Computed values

K2NiF4-type Sr2FeO4 was studied in r2SCAN+U+rVV10 (remark: the magnetic order is undecided), where its maximum magnetic moment on an individual atom equals 3.47 Bohr magnetons, its magnetization equals 0.51 T, its abs(P(EF)) equals 100 % and its energetic preference for ferromagnetism over the lowest-lying alternative ordering equals 4 meV per magnetic atom. When it is measured, the ordered moment is 2.65 μB (for Fe, 1.8 K, neutron powder diffraction).
Within r2SCAN meta-GGA, Ga4PAsSb2 in R3m (on the lattice of In4PAsSb2) is found to have a calculated band gap Eg of 0.00 eV.
Within r2SCAN meta-GGA, cesium dibromoiodide (CsIBr2) in R-3m is found to have a volume per atom of 40.8 Å³/atom.
Within GW (G0W0 from r2SCAN), LaAsOSe2 in P21/m is found to have a calculated band gap Eg of 0.64 eV.
Ru2IrNi in P-6m2 was studied in DFT (PBEsol), where its elastic stiffness coefficient c13 equals 194.4 GPa, its elastic stiffness coefficient c33 equals 561.2 GPa, its elastic stiffness coefficient c44 equals 111.8 GPa, its Poisson's ratio (Voigt–Reuss–Hill average) equals 0.299, its longitudinal wave velocity of the polycrystalline aggregate equals 5.986 km/s and its polycrystalline shear wave velocity equals 3.203 km/s.
Within r2SCAN+rVV10, La3AsS3 in R3c is found to have a formation energy of -2.35 eV/atom.
Li3RhO3 in Cm was studied in HSE06 hybrid DFT, where its calculated band gap Eg equals 3.28 eV.
Within r2SCAN meta-GGA, BaMgCoIn4 in P4/mmm is found to have a magnetization of 0.00 T and an abs(P(EF)) of 0.0 %.